First-principles data

DFT-LDA gives B2 LuIr (space group #221) (remark: doubtful: the k-mesh, or the interpolation on it, may be too coarse) a DOS within ~0.2 eV of EF of 0.203 states/eV per atom and an average electron speed at the Fermi level of 2.424 10⁵ m/s.
WC predicts that rhombohedral dibarium nitride (space group #166) has a DOS within ~0.2 eV of EF of 0.592 states/eV per atom, an average electron speed at the Fermi level of 3.055 10⁵ m/s, an unscreened plasma energy averaged over polarisation directions of 2.311 eV, an intraband plasma frequency ωp (E ∥ ab) of 2.776 eV, a Drude plasma frequency for light polarized along c of 0.781 eV and a ρ × λ (directional average) of 30.23 10⁻¹⁶ Ω m².
rSCAN predicts that orthorhombic PbGe7 (space group #25) has a DOS within ~0.2 eV of EF of 0.061 states/eV per atom.
LDA (VWN) gives PdAl (space group P213) a DOS within ~0.2 eV of EF of 0.240 states/eV per atom.
PBE+D3(BJ) predicts that trigonal SrZn2Sb2 (space group #164) (remark: doubtful) has a DOS within ~0.2 eV of EF of 0.040 states/eV per atom.
revTPSS gives α-molybdenum monoboride a DOS within ~0.2 eV of EF of 0.329 states/eV per atom.
DFT-LDA gives body-centered tetragonal indium metal (under uniaxial strain of +2.4% in the [100] direction) a DOS within ~0.2 eV of EF of 0.429 states/eV per atom, an average electron speed at the Fermi level of 15.44 10⁵ m/s, an unscreened plasma energy averaged over polarisation directions of 11.01 eV and a ρ × λ (directional average) of 6.759 10⁻¹⁶ Ω m². When unstrained In (I4/mmm) is measured, the plasma energy is 10.9 eV (unrestricted Drude plus two-Lorentz fit).
rSCAN gives alpha-elemental tin (biaxial ε∥ = +3%, (001) plane) a DOS within ~0.2 eV of EF of 0.049 states/eV per atom.
DFT (PBEsol) predicts that AuCu3-type YIn3 (space group Pm-3m) (+1% biaxial strain in the (001) plane) has a DOS within ~0.2 eV of EF of 0.445 states/eV per atom, an average electron speed at the Fermi level of 7.258 10⁵ m/s, an unscreened plasma energy averaged over polarisation directions of 6.343 eV, an intraband plasma frequency ωp (E ∥ ab) of 6.205 eV, a Drude plasma frequency for light polarized along c of 6.611 eV and a ρ × λ (directional average) of 11.24 10⁻¹⁶ Ω m².
r2SCAN meta-GGA gives Nb (space group Im-3m) a DOS within ~0.2 eV of EF of 1.439 states/eV per atom, an average electron speed at the Fermi level of 5.866 10⁵ m/s, an elastic stiffness c11 of 257.8 GPa, an elastic stiffness c12 of 134.7 GPa, an elastic stiffness c44 of 14.11 GPa and an unscreened plasma energy averaged over polarisation directions of 9.270 eV. Experiment gives it a C11 of 246.5 GPa (bcc, single crystal, 300 K, adiabatic), a C12 of 139 GPa (bcc, single crystal), a C44 of 29 GPa (bcc) and a plasma energy of 7.21 eV (from infrared Drude fit, optical).
DFT (PBEsol) predicts that CoPdPt2Ge2Si2 (space group I4mm) (+0.5% biaxial strain in the (001) plane) has a DOS within ~0.2 eV of EF of 0.214 states/eV per atom, an E(ε) − E(0) of 0.568 meV/atom and an average in-plane stress (tensile positive) of 1.312 GPa.
LAK gives cubic Li2PdGa (space group #216) a DOS within ~0.2 eV of EF of 0.353 states/eV per atom and an average electron speed at the Fermi level of 8.996 10⁵ m/s.